{"formula": "HfVTe4", "sg": "P-3m1", "case": "1 + 1 superlattice", "xc": "LDA", "incompressibility [GPa]": 44}
{"formula": "wolframite-type MoMgO4", "case": "Li atom occupying a Mg lattice site (Li(Mg))", "xc": "r2SCAN with HSE06 band edges", "ZPL (e⁻ capture at q = 0) [eV]": 2.98, "reorganisation energy λ for electron capture by a centre of charge 0 [eV]": 1.21, "⟨ħω⟩ (e⁻ capture, initial q = 0) [meV]": 56, "Huang–Rhys factor (lower bound) for electron capture in the 0 charge state": 21.6, "classical CC-diagram barrier to nonradiative electron trapping by a defect of charge 0 [eV]": 0.64, "peak emission energy Eem for electron capture at charge 0 (if radiative) [eV]": 1.77}
{"formula": "Bi4Sr8OF2", "sg": "I4/mmm, #139", "case": "(103) facet, a half-occupied layer of SrO termination above Sr, from the bulk band edges", "xc": "r2SCAN+rVV10", "surface ionisation energy [eV]": 2.39}
{"formula": "Mn2As2O7", "sg": "C2/m", "observed": "volume = 12.57 Å³/atom (295 K, diffraction)", "xc": "PBEsol", "remark": "not the ground state", "atomic volume [Å^3/atom]": 12.5}
{"formula": "SrAg2SiS3Se", "sg": "P1", "xc": "PBEsol", "lowest zone-center optical phonon frequency (negative if imaginary) [cm^-1]": 43.39}
{"formula": "ZnAl2Te4", "sg": "I-4", "xc": "r2SCAN+rVV10", "elastic constant C11 [GPa]": 55.8, "elastic constant C12 [GPa]": 26.1, "elastic constant C13 [GPa]": 28.7, "elastic constant C33 [GPa]": 57.0, "elastic constant C44 [GPa]": 31.3, "elastic constant C66 [GPa]": 30.4}
{"formula": "AgCeSi2", "sg": "Cmcm, #63", "xc": "r2SCAN", "theoretical energy band gap [eV]": 0.00}
{"formula": "Zr2TiSe6", "sg": "C2/m", "xc": "r2SCAN+rVV10", "in-plane electron effective mass [m0]": 0.52, "electron DOS effective mass [m0]": 1.6, "effective conduction band density of states (300 K) [cm⁻³]": 5.1e+19, "spacing of the two lowest CBs [eV]": 0.16, "valence-band hole effective mass [m0]": 0.36, "mh* (∥ layers) [m0]": 0.33}
{"formula": "SrIrGe2", "sg": "R-3m", "case": "+0.75% biaxial strain in the (0001) plane", "xc": "HSE06", "lowest zone-center optical phonon frequency (negative if imaginary) [cm^-1]": -36.22}
{"formula": "Li8CoO6", "sg": "P63cm", "case": "at 300 K", "xc": "r2SCAN+U", "median mean free path of heat-carrying phonons [nm]": 34, "thermal-conductivity-weighted median phonon group velocity [km/s]": 4.3, "median relaxation time of heat-carrying phonons [ps]": 6.5}
{"formula": "Zn3Pd2Hf3", "sg": "P-62m, #189", "xc": "r2SCAN", "atomic volume [Å^3/atom]": 17.8}
{"formula": "cubic FeRh (110)/cubic CuI (110) contact", "xc": "r2SCAN+rVV10 with HSE06 band edges", "remark": "this method failed a lab check: a barrier's change between two metals on one substrate", "Schottky barrier height for electrons [eV]": 1.22, "Schottky barrier height for holes [eV]": 1.34}
{"formula": "Ti2V4Ga3C3", "sg": "C2/c", "xc": "r2SCAN", "shortest V–C distance [angstrom]": 2.01, "shortest Ti–C distance [angstrom]": 2.11, "shortest V–Ga distance [angstrom]": 2.71}
{"formula": "PdPTe", "sg": "Pbcn", "xc": "r2SCAN+rVV10", "formation energy [eV per atom]": -0.33}
{"formula": "Ti4Ag", "sg": "I4/mmm, #139", "case": "+4.5% shear, axes [100] and [001]", "xc": "r2SCAN-L", "electronic density of states near the Fermi level (within about 0.2 eV) [states/eV per atom]": 1.286, "elastic strain energy [meV per atom]": 7.421, "shear stress σs [GPa]": 3.161}
{"formula": "Pd7CaSr2B2", "sg": "R-3m, #166", "xc": "r2SCAN", "theoretical energy band gap [eV]": 0.00}
{"formula": "Zn3Mg2Se4Te", "sg": "Imm2, #44", "xc": "MACE-MPA-0 (machine-learned potential)", "lowest zone-center optical phonon frequency (negative if imaginary) [cm^-1]": 41.85}
{"formula": "ZnSnSSe", "sg": "R3m, #160", "case": "two-dimensional crystal, 1-layer slab", "xc": "LDA", "remark": "doubtful: it includes the strain energy of another functional's geometry", "formation energy [eV per atom]": -0.42}
{"formula": "Sr2Ti3O8", "sg": "C2/m", "case": "interstitial H, in the growth that favours it most", "xc": "r2SCAN with HSE06 band edges", "midgap formation energy [eV]": -0.01}
{"formula": "SnGa3Zn2", "sg": "Cmcm, #63", "xc": "r2SCAN", "principal EFG component Vzz at the Zn site [×10²¹ V/m²]": -1.27, "EFG asymmetry (Zn)": 0.52, "absolute value of eQV_zz/h at the zinc nucleus [MHz]": 3.74, "highest ν_NQR(Zn) [MHz]": 1.07, "principal EFG component Vzz at the Sn site [×10²¹ V/m²]": -7.86, "EFG asymmetry (Sn)": 0.78}
{"formula": "MoNb3", "sg": "Immm, #71", "xc": "HSE03", "electronic density of states near the Fermi level (within about 0.2 eV) [states/eV per atom]": 0.821, "average Fermi velocity [10⁵ m/s]": 5.106}
{"formula": "Au2CuGeTe4", "sg": "I-4, #82", "xc": "r2SCAN+rVV10", "Fermi-level density of states [per eV per atom]": 0.45}
{"formula": "AlSnSbO6", "sg": "P-31c", "case": "at 300 K", "xc": "r2SCAN", "phonon thermal conductivity in the a direction inside one 100 nm grain [W/m·K]": 12, "single-grain lattice thermal conductivity κl (b axis, 100 nm grain) [W/m·K]": 12, "c-axis κph within one 100 nm crystallite [W/m·K]": 14}
{"formula": "La6SiP2Te3", "sg": "C2/m, #12", "xc": "r2SCAN+rVV10", "elastic constant C44 [GPa]": 66.2, "elastic constant C55 [GPa]": 31.8, "elastic constant C66 [GPa]": 26.0, "elastic constant C15 [GPa]": 18.9, "elastic constant C25 [GPa]": -10.9, "elastic constant C35 [GPa]": -8.8}
{"formula": "Sc6P2Te3Se", "sg": "C2/m, #12", "xc": "r2SCAN", "dip position in the reflection spectrum [nm]": 500, "dip reflectivity R_dip [%]": 27}
{"formula": "arsenopyrite-type RhP2", "sg": "P21/c", "xc": "r2SCAN", "temperature derivative of the energy gap at 300 K [meV/K]": -0.32, "zero-point renormalization of the band gap [meV]": -75, "band gap renormalization at 300 K [meV]": -133, "ΔEg (0 K → 300 K) [meV]": -58, "isotropic average of the electronic dielectric tensor": 19.20}
{"formula": "Bi5Y6Se", "sg": "C2/m, #12", "xc": "r2SCAN+rVV10", "selenium 4p band centre (filled states only, Fermi level at zero) [eV]": -4.68}
{"formula": "tetragonal GeO2", "case": "Al–H defect pair (Al(Ge)–H(i))", "xc": "PBE0", "E_bind (Al(Ge)¹⁻ + H(i)¹⁺ -> (Al(Ge)-H(i))⁰, energy released on pairing) [eV]": 0.57}
{"formula": "MnTiSc2Si2", "sg": "P-4m2, #115", "xc": "r2SCAN", "occupation n_3p per Si atom": 3.4, "silicon 3p band centre (filled states only, Fermi level at zero) [eV]": -2.70}
{"formula": "KTP-type RbTiO5P", "observed": "optical gap = 3.44 eV (along a, polarized transmission), optical gap = 3.22 eV (along c, polarized transmission)", "xc": "HSE06", "theoretical minimum direct energy gap [eV]": 4.79, "theoretical fundamental gap including spin–orbit effects [eV]": 4.78}
{"formula": "SnHgRb2Te4", "sg": "I-42m, #121", "xc": "r2SCAN+rVV10", "mass per unit volume [g/cc]": 5.80, "signed distance to the hull of all other phases (positive above) [meV per atom]": -28, "E_coh [eV per atom]": 2.69}
{"formula": "AuK3Si4", "sg": "Pmmn, #59", "xc": "r2SCAN", "mass per unit volume [g/cc]": 3.03, "signed distance to the hull of all other phases (positive above) [meV per atom]": -28, "E_coh [eV per atom]": 3.29}